First-principles data

Task: estimate the SevenNet-l3i5 (machine-learned potential) result for Mg2Sc2Pd (space group I4/mmm).
Answer: atomic volume 21.6 A^3/atom

Q: What does PBEsol give for PdAg2 (space group I4/mmm)?
A: The atomic volume is 15.9 A^3/atom.

Measurements on unstrained TiO2 (I41/amd) find a volume of 12.01 Å³/atom (diffraction).
Q: What does Buckingham (force field) give for anatase TiO2 (space group I41/amd) (-3% biaxial strain in the (001) plane)?
A: The atomic volume is 11.1 A^3/atom.

Task: estimate the r2SCAN result for Mn2NiAuN (space group P4/mmm).
Answer: atomic volume 12.4 A^3/atom

Task: estimate the r²SCAN+rVV10 result for BaWC2 (space group P1).
Answer: atomic volume 19.9 A^3/atom

Task: estimate the r2SCAN result for BaSrCa2Sb2O (space group I4mm).
Answer: atomic volume 29.3 A^3/atom

Task: estimate the r2SCAN result for LiSr8 (space group I4/mmm).
Answer: atomic volume 52.4 A^3/atom

Task: estimate the r²SCAN+D4 result for Li5BiTe (space group P6_3/mmc).
Answer: atomic volume 21.9 A^3/atom

Task: estimate the BEEF-vdW result for Sc2Pt2Pd2ZnCd (space group P-4m2) (2 + 2 superlattice).
Answer: atomic volume 17.1 A^3/atom

Q: What does r2SCAN give for YPd2Ga (space group Pnma)?
A: The atomic volume is 18.2 A^3/atom.

In experiments on unstrained AgAlSe2 (I-42d), the volume is 23.83 Å³/atom (diffraction).
Task: estimate the WC result for chalcopyrite silver aluminum selenide (-1% [001] uniaxial strain).
Answer: atomic volume 24.1 A^3/atom

Q: What does r2SCAN give for Y3Fe4Si6 (space group Cmmm)?
A: The atomic volume is 16.3 A^3/atom.

Task: estimate the r²SCAN+rVV10 result for LaScIr (space group P4/nmm).
Answer: atomic volume 23.5 A^3/atom

Q: What does r2SCAN give for SrCaAgIn (space group F-43m)?
A: The atomic volume is 29.3 A^3/atom.

Task: estimate the r2SCAN result for Sc2Ga3N5 (space group P3m1) (NM calculation).
Answer: atomic volume 11.4 A^3/atom

Q: What does rVV10 give for 3R-niobium disulfide (space group R3m) (+1% biaxial strain parallel to (0001))?
A: The atomic volume is 20.3 A^3/atom.

Task: estimate the AM05 result for Nb2Fe3Sn2 (space group R3m).
Answer: atomic volume 15.3 A^3/atom

Q: What does r²SCAN+rVV10 give for Hg2Cd3SeS4 (space group I-4m2)?
A: The atomic volume is 25.9 A^3/atom.

Q: What does r2SCAN give for LiMg2OsH7 (space group P63/mmc)?
A: The atomic volume is 9.3 A^3/atom.

Task: estimate the r²SCAN+SOC result for ZnAg3Zr4Bi4 (space group I4mm).
Answer: atomic volume 23.8 A^3/atom

Task: estimate the r2SCAN result for NaReO4 (space group I41/a).
Answer: atomic volume 13.8 A^3/atom

As measured, CsF (Fm-3m) has a volume of 27.11 Å³/atom (diffraction).
Task: estimate the MS2 result for rocksalt cesium fluoride (space group Fm-3m).
Answer: atomic volume 27.3 A^3/atom

Task: estimate the r2SCAN result for V5Mo2 (space group C2/m).
Answer: atomic volume 13.9 A^3/atom

Task: estimate the r2SCAN result for PuIn3 (space group Pm-3m).
Answer: atomic volume 24.8 A^3/atom